First-principles data

According to DFT (r2SCAN), Cu4Ti2Zn (Immm) has an E_f of -0.08 eV/atom. According to DFT (r2SCAN), Hg3Mg2SeTe4 (Immm) has an E_f of -0.44 eV/atom. At the DFT (r2SCAN) level, CuFe4Sc5 (P4/mmm) (remark: doubtful: it includes the strain energy of another functional's geometry) shows an E_f of 0.08 eV/atom. At the r²SCAN+rVV10 level, BiSbOS2 (P4/nmm) shows an E_f of -0.73 eV/atom. At the DFT (r2SCAN) level, AgAu2Ca6 (Immm) shows an E_f of -0.47 eV/atom. According to r²SCAN+rVV10, CdLi2PbTe4 (Pmn2_1) has an E_f of -0.56 eV/atom. According to DFT (r2SCAN), InMg3Sc4 (I4/mmm) has an E_f of -0.20 eV/atom. According to hybrid DFT (HSE06), Au2GeMnSe4 (I-42m) has an E_f of -0.32 eV/atom. According to DFT (r2SCAN), InMoIr2 (P4/mmm) has an E_f of -0.25 eV/atom. At the DFT (r2SCAN) level, FeGaIrNb (F-43m) shows an E_f of -0.41 eV/atom. At the DFT (r2SCAN) level, SSc (P6_3/mmc) shows an E_f of -2.02 eV/atom. When SSc (Fm-3m) is measured, the formation enthalpy is -413 kJ/mol (powder, 298 K, mass-loss Knudsen effusion). According to revPBE, Ga3Nb5 (I4/mcm) has an E_f of -0.33 eV/atom. Measurements on it find a formation enthalpy of -212 kJ/mol (by direct synthesis calorimetry). At the RPA@r²SCAN level, C3GeSi4 (P-43m) shows an E_f of 0.16 eV/atom. At the r²SCAN+rVV10 level, AgCu2Se2 (P-3m1) shows an E_f of -0.06 eV/atom. At the DFT (r2SCAN) level, KGd2AgS4 (Cmcm) shows an E_f of -1.83 eV/atom. At the DFT (PBEsol) level, BaNb2O6 (C2/m) shows an E_f of -2.90 eV/atom. At the DFT (r2SCAN) level, CTa3Zn3 (Fd-3m) shows an E_f of -0.39 eV/atom. At the DFT (r2SCAN) level, Cd3CsSn2 (C2/m) shows an E_f of -0.14 eV/atom. According to hybrid DFT (HSE06), MgS2Zn (P-4m2) has an E_f of -1.26 eV/atom. At the r²SCAN, corrected for spin-orbit coupling level, trirutile NiO6Ta2 shows an E_f of -2.69 eV/atom. At the r²SCAN+rVV10+SOC level, Bi2GeTe4 (R3m) shows an E_f of -0.13 eV/atom. In experiments on Bi2GeTe4 (R-3m), the formation enthalpy is -114 kJ/mol. According to DFT (r2SCAN), Co4YZn8 (I4/mmm) has an E_f of -0.17 eV/atom. At the DFT (r2SCAN) level, F9Nb7O12 (R-3) shows an E_f of -3.13 eV/atom. At the r²SCAN+U+rVV10 level, In2O7V2 (C2/m) shows an E_f of -2.18 eV/atom.